{"formula": "Mn3ZnN (Mn4N type, Pm-3m, 5 atoms per cell, 293 K)", "source": "experimental", "unit cell volume": "59.41 Å³, or 11.88 Å³ per atom"}
{"formula": "LiCdP (F-43m, 12 atoms per cell, experimental value quoted from Pearson's Handbook)", "source": "experimental", "unit cell volume": "225.5 Å³, or 18.79 Å³ per atom"}
{"formula": "SiC (hexagonal, P63mc, 12 atoms per cell, long-period hexagonal polytype, not 2H wurtzite)", "source": "experimental", "unit cell volume": "124.1 Å³, or 10.34 Å³ per atom"}
{"formula": "ZnS (4H, P63mc, 8 atoms per cell)", "source": "experimental", "unit cell volume": "157 Å³, or 19.62 Å³ per atom"}